Simulation summary

Zn<sub>4</sub>Ga (R-3m) by r2SCAN meta-GGA -> average volume per atom 15.1 Å3/atom
Na₂ZnB₆O₁₁ (C2/c) by r2SCAN meta-GGA -> average volume per atom 10.5 Å3/atom
AlGaNb<sub>2</sub>O<sub>8</sub> (Cm), +0.5% uniaxial strain along [001] by PET-MAD-S 1.6+D3(BJ) (machine-learned potential) -> average volume per atom 12.1 Å3/atom
RbGeCl<sub>3</sub> (Amm2) by HSE06 hybrid DFT -> average volume per atom 29.9 Å3/atom [experiment: RbGeCl3 (P21/m): volume = 30.86 Å³/atom (diffraction)]
Cr<sub>2</sub>Ru<sub>5</sub>Rh<sub>5</sub> (P4mm), P4mm order with 62% unlike pairs by SevenNet-0 (machine-learned potential) -> average volume per atom 14.0 Å3/atom
LiPaSb<sub>2</sub>S<sub>6</sub> (R3) by r2SCAN+rVV10 -> average volume per atom 25.2 Å3/atom
Ca<sub>2</sub>Ni<sub>3</sub>PdSb<sub>4</sub> (P-4m2) by r2SCAN meta-GGA -> average volume per atom 20.4 Å3/atom
Sr2Ir3Sb4 (Fmmm) by r2SCAN meta-GGA -> average volume per atom 24.0 Å3/atom
HfTiCSi (Pm), +2% biaxial strain in the (100) plane by r2SCAN meta-GGA -> average volume per atom 14.5 Å3/atom
Au<sub>2</sub>MgSiO<sub>4</sub> (C2/m) by PBEsol+D3(BJ) -> average volume per atom 11.1 Å3/atom
TaRhNi<sub>4</sub> (F-43m), -1% biaxial strain in the (111) plane by r2SCAN meta-GGA -> average volume per atom 11.8 Å3/atom
Lu2Si2O7 (C2/m), -1.5% biaxial strain in the (100) plane by PET-MAD-S 1.6 (machine-learned potential) -> average volume per atom 12.3 Å3/atom [experiment: unstrained Lu2Si2O7 (C2/m): volume = 12.51 Å³/atom (293 K, diffraction)]
BaTe<sub>2</sub> (I4/mcm) by HSE06 hybrid DFT -> average volume per atom 39.1 Å3/atom
KNaS (P4/nmm) by GGA-PBEsol -> average volume per atom 27.5 Å3/atom
NbTa2Ge2Si4 (Fmm2) by GGA-PBEsol -> average volume per atom 14.9 Å3/atom
Ta<sub>2</sub>Te<sub>2</sub>Se (C2/m) by r2SCAN+rVV10 -> average volume per atom 24.9 Å3/atom
RbAlThTe<sub>4</sub> (P2<sub>1</sub>/m) by r2SCAN+rVV10 -> average volume per atom 36.3 Å3/atom
MgBe<sub>3</sub>O<sub>4</sub> (Cm) by DFT-LDA -> average volume per atom 7.9 Å3/atom
La2PdIrAl4 (Amm2) by HSE12+SOC -> average volume per atom 21.1 Å3/atom
Fe<sub>3</sub>Ni<sub>6</sub>Ga (P2<sub>1</sub>/m) by r2SCAN meta-GGA -> average volume per atom 11.2 Å3/atom
CsCeCr<sub>2</sub>O<sub>8</sub> (C2/m) by r2SCAN+U -> average volume per atom 20.2 Å3/atom
NbRu<sub>7</sub> (P-6m2) by BEEF-vdW -> average volume per atom 14.4 Å3/atom
GeSn<sub>2</sub>Se<sub>2</sub>Te (Fmm2) by GGA-PBEsol -> average volume per atom 26.2 Å3/atom
thortveitite (Sc<sub>2</sub>Si<sub>2</sub>O<sub>7</sub>) by rigid-ion Morse (force field) -> average volume per atom 11.7 Å3/atom [experiment: volume = 11.47 Å³/atom (diffraction)]
RbLi₂Br₂Cl (Cmcm) by r2SCAN+rVV10 -> average volume per atom 26.9 Å3/atom
Na<sub>2</sub>AgRhCl<sub>6</sub> (R3) by GGA-PBEsol -> average volume per atom 24.6 Å3/atom
C<sub>12</sub>H<sub>16</sub>Cl<sub>4</sub>N<sub>2</sub>O<sub>6</sub>Pt (P-1), at 8 GPa by HSE06+D3(BJ) (remark: doubtful: the cell isn't fully relaxed) -> average volume per atom 8.6 Å3/atom [experiment: C12H16Cl4N2O6Pt (P-1) at ambient pressure: volume = 11.36 Å³/atom (173 K, diffraction)]
Ba<sub>2</sub>CaBi<sub>2</sub> (Cmc2<sub>1</sub>) by r2SCAN+rVV10 -> average volume per atom 43.4 Å3/atom
MnP-type ZrTe (Pnma) by PET-OMAD-S (machine-learned potential) -> average volume per atom 23.8 Å3/atom [experiment: volume = 24.20 Å³/atom (293 K, diffraction)]
KLi<sub>2</sub>AcBi<sub>2</sub> (P-3m1) by r2SCAN+rVV10 -> average volume per atom 31.3 Å3/atom
BeHgSi<sub>2</sub>As<sub>4</sub> (I-4) by r2SCAN meta-GGA -> average volume per atom 21.4 Å3/atom
RbRhS<sub>2</sub> (R3m) by rev-vdW-DF2 -> average volume per atom 21.0 Å3/atom